According to r2SCAN+rVV10 with HSE06 band edges, a native vanadium interstitial in shcherbinaite (V₂O₅) (in the growth environment that most promotes this defect) (remark: further charges may be stable) has a formation energy with Fermi level at valence band top (charge +5) of -7.67 eV, a formation energy with Fermi level at valence band top (charge +4) of -6.68 eV and a formation energy with Fermi level at valence band top (charge +3) of -5.31 eV.

At the r2SCAN+rVV10 level, Sr3Ca2YTe6 (space group C2/m) shows a shear modulus of 26.8 GPa, a Young's modulus of 66.5 GPa, a Poisson ratio of 0.24, a density of 4.94 g/cm³, a hydrostatic bulk modulus of 43.0 GPa and a universal anisotropy index of 1.2.

At the r2SCAN level, La1 Pt4 Zn1 (space group P6̄m2) shows an electrons per atom (filled shells, Zn 3d) of 9.9 and a band centre from the Fermi level (filled shells, Zn 3d) of -7.51 eV.

According to r2SCAN, Ba1 Mg2 Y1 (space group P4/mmm) has an interband ε2 (3 eV) of 7.1 and an interband ε2 (5 eV) of 3.8.

According to r2SCAN, Hf2 Pd9 Pt1 (space group P4/mmm) has a field gradient's asymmetry (Hf) of 0.00.

According to r2SCAN, P2 S6 Sr2 (space group P2₁/c) (at a temperature of 300 K) has a lattice thermal conductivity (a) of 1.6 W/(m K), a lattice thermal conductivity (b) of 1.7 W/(m K) and a lattice thermal conductivity (c) of 1.9 W/(m K).

According to N12, Ga substituting for Sn in L12 Pd3Sn (space group Pm-3m) (1 in 8) has a substitution energy of 0.4 eV.

At the PET-OMat-S (machine-learned potential) level, Ag1 In1 Se2 (space group Pmn2₁) shows a shear modulus (Hill average) of 12.25 GPa, a Young's modulus (Hill average) of 33.40 GPa, a Poisson's ratio (Hill average) of 0.363, a longitudinal speed of sound in a polycrystal of 3.253 km/s, a transverse speed of sound in a polycrystal of 1.508 km/s and an elastic Debye temperature of 164.0 K. Measurements on Ag1 In1 Se2 (I-42d) find a transverse speed of sound of 1.51 km/s (by ultrasonic resonance interference, on a polycrystal). Measurements on Ag1 In1 Se2 (chalcopyrite, I-42d) find a Debye temperature of 138 K (single crystal). Measurements on Ag1 In1 Se2 (tetragonal chalcopyrite, I-42d) find a longitudinal speed of sound of 3.296 km/s (ceramic, ultrasonic resonance interference).

At the r2SCAN+rVV10 level, Ba₂ZnBi₂(110)/Nd₂O₂S(0001) shows a work of separation of 0.43 J/m², a shortest distance across of 2.77 Å and an interface dipole of -0.28 eV.

At the r2SCAN level, Na5(CN2)3 (space group Im-3m) shows a net moment of 0.1 μB/atom.

At the HSE06 level, the (112̄0) facet of Cd3 Mg2 S1 Se4 (space group R3m) (t_film = 6.3 Å) shows a mean distance to the nearest neighbour of 2.525 Å, a distance between the film's outermost nuclei of 4.689 Å and a shortest distance between two atoms of 2.384 Å.

At the r2SCAN level, Au1 Cu1 Hf1 (space group I4mm) shows a mean field temperature of 94 K, a Curie Weiss temperature of 94 K and a magnon bandwidth of 270 meV.

According to r2SCAN, NASICON-type NaZr₂(PO₄)₃ (at a temperature of 300 K) has a lattice thermal conductivity within one 100 nm grain (c) of 1.4 W/(m K).

At the r2SCAN level, O4 Sr1 Te1 (space group Pbcn) (at a temperature of 600 K) shows a lattice thermal conductivity within one 100 nm grain (a) of 1.4 W/(m K), a lattice thermal conductivity within one 100 nm grain (b) of 0.93 W/(m K) and a lattice thermal conductivity within one 100 nm grain (c) of 1.8 W/(m K).

According to r2SCAN, Hf6 Nb1 Rh5 (space group Immm) has a reflectance (450 nm) of 47 %, a reflectance (550 nm) of 53 %, a reflectance (633 nm) of 59 % and a reflectance (650 nm) of 59 %.

At the r2SCAN level, O7 Sc2 Ti2 (space group C2/m) shows a rms displacement at 298 K (O, a) of 0.082 Å, a rms displacement at 298 K (O, b) of 0.104 Å and a rms displacement at 298 K (O, c) of 0.098 Å.

At the r2SCAN level, amorphous HfSiAlOxNy (Hf:Si:Al = 56:35:9, O:N = 50:50) (remark: a learned potential made the glass) shows a static dielectric constant of 16.1.

At the r2SCAN level, Pd2 Ru1 Si4 W2 (space group P3m1) shows an energy of formation of 0.0 eV/atom.

According to r2SCAN+rVV10, Br8 Rb2 Sn3 (space group C2/m) has an electron mass (along b) of 0.42 m_e, an electron mass (along c) of 0.55 m_e and an electron mass (normal to the bc plane) of 1.4 m_e.

According to vdW-DF2, Cs3Sb2I9 (space group P-3m1) has a volume of 51 Å³/atom. When Cs3Sb2I9 (P-3m1) is measured, the volume is 45.73 Å³/atom (diffraction).

According to HSE06, RbFeTc2O8 (space group P-3m1) has a computed band gap of 0.0 eV.

At the r2SCAN+rVV10 level, Cs1 Sc1 Se5 U1 (space group Cmcm) shows a nearest neighbours (Se–Se) of 2.37 Å, a nearest neighbours (Sc–Se) of 2.70 Å, a nearest neighbours (U–Se) of 2.90 Å and a nearest neighbours (Cs–Se) of 3.59 Å.

According to r2SCAN, Cu2 La2 Sn1 (space group P4/mbm) has a width of the hyperbolic range of photon energy of 0.00 eV, a chroma C* of 5, a lightness L* of 78, a redness a* of 0.00, a yellowness b* of 5 and a least plasma energy over polarisations of 3.00 eV.

According to MS0, the (112̄0) facet of Ba1 Br1 P1 Sr1 (space group R3m) (t_film = 6.8 Å) has a surface ionization energy of 3.0 eV.

At the r2SCAN level, Co7 V3 (space group C2/m) shows a density of 8.57 g/cm³.

At the r2SCAN level, Mg4 O7 Zn3 (space group P6₃) shows a density of 4.07 g/cm³, an energy above competing phases of 61 meV/atom and a cohesive energy of 4.56 eV/atom.

At the r2SCAN level, Ba1 Cu1 O7 P2 (space group P1̄) shows an isochoric specific heat at 298 K of 0.490 J/(g K).

At the r2SCAN level, Ge4 V3 Y2 (space group P2₁/c) shows an electrons per atom (filled shells, Ge 4p) of 3.1 and a band centre from the Fermi level (filled shells, Ge 4p) of -2.99 eV.

At the r2SCANh level, Mg3 S2 Te2 Zn1 (space group Pmm2) shows a computed band gap of 2.4 eV.

At the r2SCAN level, Nb14 Sn1 Zn1 (space group P4/mmm) shows a states at Fermi level with spin-orbit coupling of 1.09 per eV per atom.

According to r2SCAN+rVV10 shifted to the HSE06 gap, C22H26Br2CuN2O4 (space group P-1) has an onset of direct absorption at 1 per μm of 4.13 eV, a computed onset above band gap of 0.93 eV, an onset of direct absorption at 10 per μm of 4.19 eV, a direct absorption at 589 nm of 0.00 per μm and an efficiency of an ideal solar cell 0.5 μm thick by direct absorption of 0.1 %.

According to r2SCAN+rVV10, Br8 I2 K1 U1 (space group P1̄) has a hole mass (at 9° from the normal to the ab plane) of 5.5 m_e and a hole mass (at 21° from [110]) of 8.8 m_e.